formula	space group	system	functional	remark	result	experimental value
Mg3Ni3MnO8	R-3m	at 600 K	r²SCAN+U	-	third-order anharmonic force in classically sampled thermal configurations as a percent of the harmonic force 21; percentage contribution of four-phonon processes to the scattering of heat-carrying phonons 7; coherence contribution to lattice thermal conductivity in percent 12	-
EuPdSbO6	P-31c	-	r2SCAN	-	electron occupation of the 5d subshell per europium atom 1.0; DOS-weighted average of E − E_VBM over occupied Eu 5d states -3.18 eV; electron occupation of the 4f subshell per europium atom 6.2; DOS-weighted average of E − E_VBM over occupied Eu 4f states -1.09 eV; electron occupation of the 4d subshell per palladium atom 7.8; DOS-weighted average of E − E_VBM over occupied Pd 4d states -3.70 eV	-
SrNiC2	Amm2	holes	r²SCAN with spin–orbit coupling	The undoped crystal's own electrons and holes change the coefficient by 10 μV/K or more up to 10¹⁹ per cm³ at 300 K, up to 10²⁰ at 600 K and up to 10²¹ at 900 K, and the second set's often at heavier doping and lower temperature too. Those values, of which some even have their sign reversed, hang on the gap, and on giving electrons and holes the same relaxation time. r2SCAN usually makes a gap too narrow. HSE06 gives these bands a gap of 0.51 eV	largest ratio of power factor to scattering time at 300 K 8.3 ×10¹⁰ W/(m K² s); largest ratio of power factor to scattering time at 600 K 26 ×10¹⁰ W/(m K² s); largest ratio of power factor to scattering time at 900 K 39 ×10¹⁰ W/(m K² s)	-
LaAg10Zn2	Fmmm	-	r2SCAN	-	abs(CQ) for Zn 5.61 MHz; highest Zn NQR frequency 1.68 MHz	-
Rh2Sn3Pb	Fmm2	-	HSE06	-	theoretical band gap Eg 0.00 eV	-
Sc5Mg2Co2	Cmce	-	r2SCAN	-	electron occupation of the 3d subshell per scandium atom 1.9; Sc 3d-band center vs. EF (occupied states) -1.47 eV; electron occupation of the 3d subshell per cobalt atom 8.0; Co 3d-band center vs. EF (occupied states) -1.95 eV	-
Ga2Al2Sn	P4/mbm	-	r2SCAN	-	reflectance (λ = 450 nm) 92 %; reflectance (λ = 550 nm) 92 %; reflectance (λ = 633 nm) 93 %; reflectance (λ = 650 nm) 93 %	-
HfNbC2	P-6m2	-	MACE-MPA-0 (machine-learned potential)	-	lowest optical-branch frequency at the BZ center (negative for an imaginary mode) 133.9 1/cm	-
Ge3ZrO8	P-42m	-	PBEsol	-	lowest optical-branch frequency at the BZ center (negative for an imaginary mode) -207.9 1/cm; average high-frequency dielectric constant 5.260; long-wavelength index of refraction (isotropic average) 2.293	-
BaCaPdSi3	Fmmm	-	r2SCAN	-	elastic stiffness constant C11 157 GPa; elastic stiffness constant C12 34.0 GPa; elastic stiffness constant C13 52.8 GPa; elastic stiffness constant C22 98.3 GPa; elastic stiffness constant C23 29.8 GPa; elastic stiffness constant C33 143 GPa	-
P63/mmc Al5C3N(0001) on R-3m Ca2AsI(0001)	-	-	r²SCAN+rVV10 with HSE06 band edges	-	VBO (Al5C3N − Ca2AsI) 0.455 eV; CBO (Al5C3N − Ca2AsI) 0.652 eV	-
SrMgSF2	P4mm	-	r2SCAN	signs depend on the cell's orientation	SHG coefficient d33 1.61 pm/V; SHG coefficient d31 -0.82 pm/V	-
Tl2O2ClBr	Pmm2	sheet, 1 layer	r²SCAN+D3(BJ)	-	cleavage energy Ecl 0.22 J/m²	-
Sr2Cu3O4Cl2	I4/mmm	-	HSE06	-	highest Cu on-site moment magnitude within atom-centered spheres 0.72 μ_B	ordered moment = 0.4 μB (single crystal, for Cu, 10 K, neutron diffraction)
TiNb3	P4/mmm	-	r2SCAN	-	electron occupation of the 3d subshell per titanium atom 2.8; Ti 3d-band center vs. EF (occupied states) -1.18 eV; electron occupation of the 4d subshell per niobium atom 4.3; Nb 4d-band center vs. EF (occupied states) -1.68 eV	-
Ni2CuIn2	P-3m1	Co substituting for Cu, 1 in 6	PET-OMat-S (machine-learned potential)	-	substitution energy E_sub 0.60 eV	-
K2TlLaBr6	R3	-	r²SCAN shifted to the HSE06 gap with spin–orbit coupling	-	long-wavelength refractive index 1.75; high-frequency dielectric constant ε∞ 3.07; optical constant n at 589 nm 1.79; optical birefringence (λ → ∞) 0.017; Δn(589 nm) 0.019; Abbe no. 26	-
cubic ZnS(110) on top of Ca3GeO(001)	-	-	r²SCAN+rVV10 with HSE06 band edges	-	VBO (ZnS − Ca3GeO) -2.59 eV; CBO (ZnS − Ca3GeO) 0.200 eV	-
HfPd5P	P4/mmm	-	r2SCAN	-	abs. cross section per particle volume (small sphere in water, 400–700 nm) 12 μm²/μm³; abs. cross section per particle volume (small sphere in water, 700–1350 nm) 3.1 μm²/μm³	-
KHSO3	P-1	on the lattice of KHSeO3	HSEsol	-	theoretical direct band gap 6.425 eV	-
silver vanadium phosphorus oxide	C2/m	(20-1) surface plane, terminated by Ag2O over 3 O	r2SCAN	-	out-of-plane displacement of outer silver atoms (positive away from the slab centre) -0.48 Å; out-of-plane displacement of outer oxygen atoms (positive away from the slab centre) 0.00 Å	-
K4Na2BiSb	P-6m2	-	r²SCAN shifted to the HSE06 gap with spin–orbit coupling	-	long-wavelength refractive index 2.84; high-frequency dielectric constant ε∞ 8.08; optical constant n at 589 nm 3.02; optical birefringence (λ → ∞) 0.231; Δn(589 nm) 0.126; direct absorption edge (α = 1 μm⁻¹) 0.64 eV	-
IrCo3Si8	Cmmm	-	GFN1-xTB (tight binding)	-	average volume per atom 14.4 Å³ per atom	-
Ga4O3(BO3)2	C2/m	-	r2SCAN	-	E_hull 76 meV atom⁻¹; E_coh 5.47 eV atom⁻¹; mass density 4.15 g/cc	-
SrNb2O4	Pbcm	H interstitial (H_i)	HSE06	-	ε(+/-) − Ev 0.40 eV; Ec − ε(+/-) 1.49 eV	-
Ba2InSbSe5	Cmc21	-	PBEsol	-	a-axis lattice constant 4.276 Å; b 18.880 Å; length of lattice vector c 12.995 Å	a = 4.305, b = 18.968, c = 13.034 Å (153 K, diffraction, on the paper's own axes)
MoAlSi	P3212	-	r2SCAN	-	incompressibility 190 GPa	-
LaCoIn5	P4/mmm	-	r2SCAN	-	magnetization M 0.00 μB per atom	-
C24H28B2CaN16O2	P-1	(10-1) surface plane, terminated by H over H and HN, from the bulk band edges	r²SCAN+rVV10	-	surface EA 1.36 eV	-
half-Heusler HfCoSb	-	-	r²SCAN+rVV10	-	mass density 11.00 g/cc; energy above the lowest-energy combination of other phases -251 meV atom⁻¹; E_coh 5.53 eV atom⁻¹	-
Ca3Ag4In7	C2/m	-	r2SCAN	-	ρλ product along the least favorable axis 25.4 ×10⁻¹⁶ Ω m²	-
Y3SiN	Cmcm	-	r2SCAN	-	shortest Y–N bond length 2.43 Å; shortest Y–Si bond length 2.95 Å	-